r2SCAN+U predicts that iron(II) tantalate in P4<sub>2</sub>/mnm, #136 has a θ<sub>CW</sub> of -5.8 K. In the lab, FeTa2O6 (P42/mnm) shows a Curie-Weiss temperature of -8.3 K (roughly, from the magnetic susceptibility, on a single crystal).
r²SCAN gives Ra4Au in Pm-3m a Ra–Au nearest-neighbor distance of 3.38 Å and a Ra–Ra nearest-neighbor distance of 4.78 Å.
BLYP gives a neutral Ni-on-Sn antisite (9-fold site) in Ca2NiSn2 in C2/m (30-atom cell, from the pure elements) (remark: doubtful: it includes the strain energy of another functional's geometry) a formation energy E<sub>f</sub> of 1.09 eV.
r²SCAN predicts that Ti<sub>2</sub>NiRh<sub>5</sub> in Pbam, #55 has a density of states at the Fermi level of 0.69 per eV per atom.